First-principles data

| crystal | symmetry | system | functional | remark | result | expt. |
|---|---|---|---|---|---|---|
| BaMg₂Bi₂ | P-3m1, No. 164 | positive charge carriers (holes) | r2SCAN + spin-orbit coupling | The undoped crystal's own electrons and holes change the coefficient by 10 μV/K or more up to 10¹⁸ per cm³ at 600 K and up to 10¹⁹ at 900 K, and the second set's often at heavier doping and lower temperature too. Those values hang on the gap, and on giving electrons and holes the same relaxation time. r2SCAN usually makes a gap too narrow. HSE06 gives these bands a gap of 0.50 eV | maximum power factor divided by relaxation time at 900 K with a Seebeck coefficient magnitude of at least 100 μV/K 22 ×10¹⁰ W/(m K² s) | - |
| KBa₂PaO₅ | Immm, No. 71 | - | DFT-r2SCAN | - | conduction-band effective mass 1.50 m₀ | - |
| 1T-TiS₂ | - | - | vdW-DF3-opt1 | - | mean atomic volume 18.4 Å³/atom | volume 19.14 Å³/atom (diffraction) |
| CuAlGeSe4 | I-4 | at 600 K | DFT-r2SCAN | - | 50% quantile of the κL-weighted phonon frequency distribution for a 100 nm grain size 45 cm-1; 90% quantile of the κL-weighted phonon frequency distribution for a 100 nm grain size 72 cm-1 | - |
| Co3Ni | Pm-3m | - | DFT-r2SCAN | - | largest atom-resolved magnetic moment 1.99 Bohr magnetons; spontaneous magnetization 1.71 T; absolute DOS spin polarization at EF 67 %; magnetic energy difference ΔE = E_other − EFM (lowest-energy other order) 172 meV per magnetic atom | - |
| YPd₄Sn₆ | I-42m, No. 121 | - | DFT-r2SCAN | - | reflectivity for light of wavelength 450 nm 58 %; reflectivity for light of wavelength 550 nm 56 %; reflectivity for light of wavelength 633 nm 54 %; reflectivity for light of wavelength 650 nm 54 % | - |
| Y3Mg3PtSi2 | P-62m | - | DFT-r2SCAN | - | plasma energy 2.41 eV; vF,rms 3.80 ×10⁵ m/s; λ × ρ0 36.8 ×10⁻¹⁶ Ω m²; minimum plasma energy ħω_p 1.81 eV; largest principal value of ωp 3.30 eV; product of bulk resistivity and mean free path (ρ0λ) along the optimal axis 23.2 ×10⁻¹⁶ Ω m² | - |
| W2NiB2 | Immm | - | DFT-r2SCAN | - | phonon cutoff energy 85 meV | - |
| ZrP₂S₇ | Fddd, No. 70 | - | r2SCAN+rVV10 | - | calculated dE_g^dir/d ln V 2.87 eV; bulk modulus 17.9 GPa | - |
| YAg₃Ti₄O₁₂ | Im-3, No. 204 | - | DFT-r2SCAN | - | vibrational Helmholtz free energy at 50 K 56 meV/atom; vibrational Helmholtz free energy at 100 K 54 meV/atom; vibrational Helmholtz free energy at 200 K 43 meV/atom; vibrational Helmholtz free energy at 298 K 23 meV/atom; vibrational Helmholtz free energy at 600 K -75 meV/atom; vibrational Helmholtz free energy at 1000 K -262 meV/atom | - |
| CrPt5 | Cmmm | - | r2SCAN+rVV10 | doubtful: it includes the strain energy of another functional's geometry | formation energy -0.23 eV/atom | - |
| VCl₃ | R-3, No. 148 | - | BEEF-vdW | - | total magnetic moment per atom 0.50 μ_B/atom | - |